DFT results

When NaBP$_{2}$O$_{7}$ [P2$_{1}$/c, no. 14] is calculated with HSE, the calculated VBM–CBM gap is 8.11 eV.

We ran r2SCAN+U+rVV10 on MnSrBr$_{6}$ [R$\bar{3}$, no. 148] and found that its calculated min. direct gap is 0.46 eV.

We ran r2SCAN+rVV10 on As$_{4}$TeSe$_{5}$ [Cm, no. 8] and found that its volume is 28.5 Å³/atom.

When AgNa$_{3}$S$_{2}$ [Ibam, no. 72] (gap: HSE06, wavelength: 2000, thickness: 500) is calculated with r2SCAN+rVV10 with independent particles and HSE06's gap, the independent-particle electronic dielectric constant is 3.96.

We ran GW (G0W0@PBE) on cubic ZnTe (pressurized to 3 GPa) and found that its calculated VBM–CBM gap is 2.57 eV. As measured, ZnTe (F-43m) at ambient pressure has a band gap of 2.26 eV (298 K).

We ran GGA-PBEsol on ZnGeN$_{2}$ [R$\bar{3}$m, no. 166] (-2.4% biaxial strain parallel to (0001)) (remark: without LO-TO splitting) and found that its highest Γ-point phonon frequency is 660 cm-1. When unstrained ZnGeN2 (Pna21) is measured, the highest zone-centre phonon is 785.9 cm⁻¹ (single crystal, polarized micro-Raman).

We ran GGA-PBE on a (10$\bar{1}$2) slab of AuBa [P6$_{3}$/mmc, no. 194] and found that its electron work function is 2.43 eV.

We ran DFT (HSE06) on CrSbO$_{4}$ [Cmmm, no. 65] (start: HSE06) and found that its HSE06 generalized Kohn–Sham gap underlying the G₀W₀ calculation is 2.98 eV.

When ZnCaPF [P4/nmm, no. 129] is calculated with HSE, the calculated min. direct gap is 2.10 eV, the density is 3.88 g/cm³ and the energy above the convex hull of competing phases is 49 meV per atom.

We ran r²SCAN on CdZnC$_{2}$O$_{6}$ [R$\bar{3}$, no. 148] and found that its net magnetization is 0.00 μ_B/atom.

When zircon-type ScPO$_{4}$ [I4$_{1}$/amd, no. 141] is calculated with GGA-PBEsol, the second-order elastic constant C$_{33}$ is 403.1 GPa, the second-order elastic constant C$_{44}$ is 98.98 GPa, the Poisson's ratio from the Hill-averaged bulk and shear moduli is 0.282, the longitudinal wave speed c$_{L}$ in a polycrystal is 8.698 km/s, the v$_{t}$ (polycrystal) is 4.789 km/s and the elastic Debye temperature θ$_{D}$ is 726.7 K.

We ran GGA-PBEsol on monoclinic ZrO$_{2}$ [P2$_{1}$/c, no. 14] and found that its calculated smallest direct gap is 3.632 eV. Experiment gives ZrO2 (P21/c) a smallest direct gap of 5.3 eV (monoclinic, electron energy loss spectroscopy).